First-principles data

1. CaTcAsH (P4/nmm): r²SCAN atomic volume 16.1 Å3/atom
2. K2PdC2 (No. 164): PBEsol lowest zone-center optical phonon frequency (negative if imaginary) 52.64 cm^-1, average high-frequency dielectric constant 5.670, Tr(κ_L)/3 at room temperature 6.495 W/(m·K), lattice thermal conductivity perpendicular to the c axis at room temperature 1.858 W/(m·K), lattice thermal conductivity κ_L along c at room temperature 15.77 W/(m·K), κ_l,avg (300 K, no isotope scattering) 6.657 W/(m·K)
3. Mg3Sb2 (P-3m1): r²SCAN enthalpy of formation -0.50 eV atom⁻¹; vs experiment: formation enthalpy = -68.1 kcal/mol
4. SnPt2S2Te3Se, sheet, uniaxial strain of -1.2% parallel to the shortest primitive vector: r2SCAN+rVV10 calculated direct gap E_g,dir 1.469 eV
5. lonsdaleite germanium, at 6 GPa: PBEsol relative volume change -7.222 %
6. L21 AuCuZn2: PBEsol+D3(BJ) calculated bandgap 0.00 eV
7. CsCl-type LaHg (Pm-3m): PBE volumetric mass density 9.39 g/cm³, ΔE vs. competing phases -126 meV atom⁻¹, atomization energy per atom 2.71 eV atom⁻¹, DOS at the Fermi level 1.15 per eV per atom
8. Au3NbTe4 (P-43m), temperature: 300, carriers: electrons, doping: 19: r2SCAN's bands with HSE06's correction to the gap (with spin-orbit coupling) calculated band gap in the presence of spin-orbit coupling 1.54 eV
9. LiFeCr2O6 (R3): r2SCAN+U (remark: the magnetic order is undecided) magnetization M 0.10 Bohr magnetons per atom
10. BiMg2O2(PO4) (No. 62): r²SCAN (remark: without LO-TO splitting) highest phonon wavenumber at q = 0 (without LO–TO splitting) 1148 cm^-1
11. CsRbBr2 (No. 166): PBE volumetric mass density 3.36 g/cm³, ΔE vs. competing phases 3 meV atom⁻¹, atomization energy per atom 2.85 eV atom⁻¹
12. Fe5O4(BO3)2 (No. 1): r2SCAN+U volumetric mass density 3.64 g/cm³
13. ZrNb6 (No. 139): anisotropic Eliashberg theory in PBEsol superconducting critical temperature T_c (anisotropic Migdal–Eliashberg) 18.6 K; vs experiment: ZrNb6 (phase not stated): superconducting temperature = 10.8 K
14. AuAg2Sn3 (Cmmm): PBE average DOS within approximately ±0.2 eV of the Fermi level 0.376 states/eV per atom
15. AgCrS2 (silver chromium disulfide) (No. 160): r²SCAN largest local magnetic moment (spin contribution) 3.041 μ_B; vs experiment: ordered moment = 2.66 μB (for Cr, 1.5 K, neutron powder diffraction)
16. TiVO4 (No. 65), +1.5% equibiaxial strain in (100): WC average DOS within approximately ±0.2 eV of the Fermi level 0.520 states/eV per atom, spin polarization around the Fermi energy 99.64 %, largest local magnetic moment (spin contribution) 0.851 μ_B
17. hexagonal nickel antimonide, +3% uniaxial strain parallel to [0001]: SevenNet-l3i5 (machine-learned potential) lowest zone-center optical phonon frequency (negative if imaginary) 111.0 cm^-1
18. Sc2InAlN4 (No. 160): PBEsol total (electronic + ionic) dielectric constant 38.0
19. hcp titanium, at 5 GPa: GFN1-xTB (tight binding) lowest zone-center optical phonon frequency (negative if imaginary) 154.9 cm^-1
20. Ti2Os (I4/mmm): r²SCAN enthalpy of formation -0.53 eV atom⁻¹
21. kesterite Ag2ZnGeS4 (No. 82): HSE06 calculated direct gap E_g^dir 2.16 eV; vs experiment: Ag2ZnGeS4 (tetragonal, I-42m): band gap = 2.5 eV
22. FePt2Ni9 (No. 65): PBE magnetization M 0.80 Bohr magnetons per atom
23. BaPd2Si (No. 63): r²SCAN volumetric mass density 7.21 g/cm³, ΔE vs. competing phases 22 meV atom⁻¹, atomization energy per atom 4.46 eV atom⁻¹, DOS at the Fermi level 0.41 per eV per atom
24. CaMg2Sb2 (No. 164), at 3 GPa: PET-OMAD-S (machine-learned potential) Tr(κ_L)/3 at room temperature 6.740 W/(m·K), lattice thermal conductivity perpendicular to the c axis at room temperature 6.546 W/(m·K), lattice thermal conductivity κ_L along c at room temperature 7.129 W/(m·K), κ_l,avg (300 K, no isotope scattering) 6.829 W/(m·K); vs experiment: CaMg2Sb2 (P-3m1) at ambient pressure: thermal conductivity = 4.55 W/(m K) (polycrystal, 295 K, laser flash)
25. LaReN3 (R-3c): r²SCAN K_0 267 GPa
26. α-calcium: PBEsol average DOS within approximately ±0.2 eV of the Fermi level 1.245 states/eV per atom, ⟨v_F⟩ 3.495 10⁵ m/s, arithmetic mean of the Voigt and Reuss shear moduli 8.00 GPa, isotropic Young's modulus in the Voigt–Reuss–Hill (VRH) scheme 20.90 GPa, second-order elastic constant C11 22.71 GPa, second-order elastic constant C12 15.58 GPa; vs experiment: shear modulus = 7.85 GPa (348 K), Young's modulus = 19.6 GPa (fcc, 300 K, annealed), C11 = 22.8 GPa (single crystal), C12 = 16 GPa (single crystal)
27. Pb2ZrTiO6 (PZT 50/50) (No. 38), +2% uniaxial strain parallel to [010]: WC calculated direct gap E_g,dir 2.208 eV
28. Ta3BeN (Cmcm): r²SCAN atomic volume 13.1 Å3/atom
29. CuCl (copper(I) chloride) (No. 216), in the CuBr lattice: PBE (remark: doubtful: the gap is so narrow that the bands may be inverted) directionally averaged hole effective mass (harmonic mean) 0.717 mₑ; vs experiment: unstrained CuCl (F-43m): hole mass = 2 m_e (experimental value from a literature table)
30. PbSi2O5 (No. 31): r²SCAN enthalpy of formation -2.57 eV atom⁻¹
31. KLi5Se3 (No. 38): r2SCAN+rVV10 atomic volume 19.1 Å3/atom
32. TaB2 (tantalum diboride) (No. 191), in the HfB2 lattice: PET-OMAD-S (machine-learned potential) lowest zone-center optical phonon frequency (negative if imaginary) 331.8 cm^-1